Calculated properties

## Mo3Te4Se2 (P3m1)
r2SCAN+rVV10 results
electron effective mass: 0.68 m_0

## tetragonal Al2SbAs (I-42d, No. 122)
r2SCAN and r2SCAN+rVV10 results
high-frequency dielectric constant ε∞: 9.37
ε0 − ε∞: 1.68
refractive index n: 3.06
refractive index anisotropy (Δn): 0.000
R (below Eg): 0.257
electronic polarizability: 18.1 Å³ per formula unit

## In2Te5(II) (C2/c, No. 15)
r2SCAN+rVV10 shifted to the HSE06 gap results
computed energy difference ΔE (absorption onset minus band gap): 0.30 eV
direct absorption onset at α = 10 μm⁻¹: 1.92 eV
optical absorption coefficient for vertical transitions at a wavelength of 589 nm: 27 per μm
ideal PCE at 0.5 μm absorber thickness (direct transitions only): 23.2 %

## tetragonal LaCuTe (P4/nmm, No. 129), using the LaAuTe cell parameters
DFT-PBEsol results
min. optical phonon freq. at Γ (imag. as negative): -57.94 1/cm

## rhombohedral CoPtO2 (R-3m, No. 166)
DFT-r2SCAN results
resistivity at 300 K with current parallel to a: 2.5 uOhm cm
ρ (I ∥ c) at 300 K: 3600 uOhm cm
measured: resistivity = 2.1 μΩ cm (delafossite, single crystal, in the basal plane, 295 K, four-probe a.c. transport)

## monoclinic ordered In0.875Ga0.125Se (Cm, No. 8)
HSE06+D3(BJ) results
computed smallest direct gap: 1.196 eV
harmonic average of the effective mass of holes over crystal directions: 0.259 m_0

## Ca2Ir4Ge3Sb (P-4m2)
DFT-r2SCAN results
hyperbolic window width: 0.00 eV
⟨ε2^inter⟩ (800–2500 nm): 34

## orthorhombic Zr2TaNbGe2 (Immm, No. 71)
DFT-r2SCAN results
zz component of the Ge electric-field-gradient tensor in its principal axis system: -1.70 ×10²¹ V/m²
EFG asymmetry parameter η at the Ge site: 0.51
absolute value of the nuclear quadrupole coupling constant of germanium: 8.05 MHz
highest zero-field quadrupole resonance frequency of the Ge nuclei: 1.31 MHz

## monoclinic SrNb2O6 (C2/m, No. 12)
DFT-r2SCAN results
maximum phonon wavenumber: 893 1/cm
maximum ωLO(Γ): 893 1/cm
average phonon frequency: 361 1/cm
Debye temperature from the mean phonon frequency: 692 K
largest phonon band gap: 0 1/cm
zero-point energy correction: 67.1 meV atom⁻¹

## orthorhombic LaTi3VN5 (Pmmn, No. 59), (001)-oriented surface
DFT-PBEsol results
surface energy per unit area: 0.88 J/m²

## orthorhombic LaIn (Pmma, No. 51)
DFT-r2SCAN results
imaginary dielectric function ε2 (interband only) at 3 eV: 11
imaginary dielectric function ε2 (interband only) at 5 eV: 6.9

## tetragonal CsLi2Br3 (P-4m2, No. 115), Se atom occupying a Br lattice site (SeBr) (4-fold site), site fraction 1/24
DFT-r2SCAN results
total spin magnetic moment of the cell: 1 μ_B
largest local magnetic moment (spin contribution): 0.587 μ_B

## Y2Br2Cl (C2/m)
r2SCAN+rVV10 shifted to the HSE06 gap results
n(589 nm) at 7° from the a axis: 2.02
refractive index (589 nm, nearly ⊥ ab plane): 3.03
n (E ∥ b, λ = 589 nm): 3.85

## monoclinic AlSe (C2/m, No. 12)
r2SCAN+rVV10 results
mean Al Bader volume: 8.9 Å^3
mean Se Bader volume: 38.6 Å^3

## rhombohedral MgCdTeSe (R3m, No. 160)
HSE06+SOC results
a-axis Seebeck coefficient αa (undoped, T = 900 K): -205 uV/K
undoped thermopower at 900 K with ∇T along c: -950 uV/K

## monoclinic PdH6C4O4 (P21/m, No. 11)
r2SCAN+rVV10 results
energy above hull (E_hull): 184 meV atom⁻¹
atomization energy per atom: 4.64 eV per atom
density: 2.30 g/cm^3

## tetragonal FeNi6 (I4/mmm, No. 139)
DFT-PBEsol results
net magnetization: 0.88 μB/atom

## K3CrH7 (Fmm2)
DFT-r2SCAN results
volume: 13.7 Å3/atom

## Hf4AlP (P4/mcc), (221) surface
DFT-r2SCAN results
surface energy per unit area: 2.23 J/m²

## tetragonal MgRu3Si2 (P4/mmm, No. 123)
DFT-HSE06 results
computed band gap Eg: 0.00 eV

## orthorhombic FeNi14Zn (Amm2, No. 38)
DFT-r2SCAN results
Fe 3d projected DOS at the Fermi level (states/eV per Fe atom): 0.68
Ni 3d projected DOS at the Fermi level (states/eV per Ni atom): 1.04
Zn 3d projected DOS at the Fermi level (states/eV per Zn atom): 0.016

## cubic Rb2RhCl6 (Fm-3m, No. 225)
r2SCAN+rVV10 results
plasma frequency: 1.24 eV
Fermi-surface rms average of vF: 1.45 ×10⁵ m/s
product of electrical resistivity ρ and carrier mean free path λ: 47.2 ×10⁻¹⁶ Ω m²
current spin polarisation P: -100 %

## cubic ZnBe31O32 (P-43m, No. 215), temperature: 300
Boltzmann equation in PET-MAD, on a structure that the potential relaxed and DFT didn't results
four-phonon scattering fraction for heat-carrying phonons at 300 K (BTE, MLIP): 2.7 %
MFP below which phonons contribute 50% of κ_lat at 300 K (ML potential, BTE): 53.7 nm
phonon thermal conductivity along a at 300 K from the BTE with MLIP force constants: 81.33 W/mK
lattice contribution to the thermal conductivity along b at 300 K (Boltzmann transport, ML interatomic potential): 81.33 W/mK
lattice thermal conductivity along the c axis at 300 K (BTE, MLIP): 81.33 W/mK

## tetragonal LaNiCuIn2 (P4/nmm, No. 129)
DFT-r2SCAN results
plasma frequency: 4.49 eV
Fermi-surface rms average of vF: 5.06 ×10⁵ m/s
product of electrical resistivity ρ and carrier mean free path λ: 12.9 ×10⁻¹⁶ Ω m²
minimum unscreened plasma frequency: 3.58 eV
Drude plasma energy (maximum over directions): 4.88 eV
figure of merit ρλ along the optimal transport axis: 10.8 ×10⁻¹⁶ Ω m²

## monoclinic C14H15N5O6 (Pc, No. 7)
r2SCAN+rVV10 results
number of 2p electrons per nitrogen atom in filled states: 3.1
DOS-weighted average of E − E_VBM over occupied N 2p states: -5.38 eV

## tetragonal Ba3SnTe4 (P4/mmm, No. 123)
r2SCAN+rVV10 results
shear modulus: 18.6 GPa
Young's modulus: 47.3 GPa
lateral contraction ratio ν: 0.27
density: 5.32 g/cm^3
bulk modulus (K): 34.4 GPa
universal anisotropy index A^U: 2.3

## Sr4AlSb4 (P42/nmc)
r2SCAN+rVV10 results
Sr 4d projected DOS at the Fermi level (states/eV per Sr atom): 0.19
Al 3p projected DOS at the Fermi level (states/eV per Al atom): 0.010
Sb 5s projected DOS at the Fermi level (states/eV per Sb atom): 0.005
Sb 5p projected DOS at the Fermi level (states/eV per Sb atom): 0.96

## trigonal SiO2(10-10)/TiO2(101) (I41/amd) junction
r2SCAN+rVV10 results
shortest nearest-neighbor distance across the interface: 1.62 angstrom

## C16H8F8I4S2 (P-1)
r2SCAN+rVV10 results
zz component of the S electric-field-gradient tensor in its principal axis system: -21.8 ×10²¹ V/m²
EFG asymmetry parameter η at the S site: 0.70
absolute value of the nuclear quadrupole coupling constant of sulfur: 36.6 MHz
highest zero-field quadrupole resonance frequency of the S nuclei: 19.8 MHz

## trigonal Sr3Ga3SbSi2O14 (P321, No. 150), N atom occupying an O lattice site (NO), 6g (0.09, 0.22, 0.77)
r2SCAN with HSE06 band edges results
number of unpaired electrons per defect of charge +2: 1
number of unpaired electrons per defect of charge +1: 0.00
number of unpaired electrons per defect of charge 0: 1
number of unpaired electrons per defect of charge -1: 0.00

## NaCl-type MgSe, under uniaxial strain of -4.5% in the [111] direction, other dimensions fixed
HSE06+BSE results
refractive index at λ = 589 nm from the Bethe–Salpeter equation: 2.751
measured: unstrained MgSe (rock salt, Fm-3m): refractive index = 2.44 (at 589 nm)

## monoclinic EuAl2Br8 (P2/c, No. 13)
r2SCAN+rVV10 shifted to the HSE06 gap results
direct absorption onset at α = 1 μm⁻¹: 3.99 eV
computed energy difference ΔE (absorption onset minus band gap): 0.34 eV
direct absorption onset at α = 10 μm⁻¹: 7.55 eV
optical absorption coefficient for vertical transitions at a wavelength of 589 nm: 0.00 per μm
ideal PCE at 0.5 μm absorber thickness (direct transitions only): 0.2 %